First-principles data

Calculations on CuBS2 (C222) with r2SCANh yield a calculated least direct gap of 2.64 eV, a density of 4.09 g/cm³ and an energy above competing phases of 43 meV/atom. Measurements on CuBS2 (I-42d) find a band gap of 3.61 eV (powder, UV-Vis diffuse reflectance).
Calculations on alpha-MoTe2 with r2SCAN+D4 yield a density of 7.51 g/cm³ and an energy above competing phases of -80 meV/atom. In experiments on MoTe2 (P63/mmc), the density is 7.7 g/cm³.
Calculations on wurtzite CdS (+1% equibiaxial strain in (0001)) with MS2 yield a volume of 25.7 Å³/atom. In the lab, unstrained CdS (P63mc) shows a volume of 25.12 Å³/atom (diffraction).
Calculations on KIn(OH)4 (C2) with r2SCAN meta-GGA yield a largest coupling of a longitudinal thickness vibration of 2.4 %, a largest longitudinal piezoelectric strain coefficient of 7.5 pC/N, a largest longitudinal piezoelectric stress coefficient of 0.34 C/m², a largest longitudinal piezoelectric voltage coefficient of 102.0 mV m/N, a hydrostatic piezoelectric coefficient of 3.4 pC/N and a largest piezoelectric shear coefficient of 19.0 pC/N.
With DFT (PBEsol), we obtain for LaB6 (Pm-3m) (-0.8% equibiaxial strain in (001)) a volume of 9.9 Å³/atom. Experimentally, unstrained LaB6 (Pm-3m) has a volume of 10.26 Å³/atom (diffraction).
With DFT (PBEsol), we obtain for alpha-MoB2 (under an applied pressure of 8 GPa) a density of states within about 0.2 eV of the Fermi level of 0.469 states/eV per atom, a mean Fermi velocity of 6.757 10⁵ m/s, a Drude plasma energy (mean over directions) of 8.538 eV, a Drude plasma energy (in the basal plane) of 8.148 eV, a Drude plasma energy (along c) of 9.268 eV and a resistivity times mean free path, ρλ (mean over directions) of 5.057 10⁻¹⁶ Ω m².
With the study of a defect (r2SCAN+rVV10, against HSE06's band edges), we obtain for interstitial H in ThCl4 (I41/a) a defect's formation energy in mid-gap, under the growth that favours it of 1.69 eV.
Calculations on MnBr2 (P-1) with r2SCAN+U yield a density of 4.13 g/cm³ and an energy above competing phases of 48 meV/atom. Measurements on MnBr2 (hexagonal, P-3m1) find a density of 4.39 g/cm³.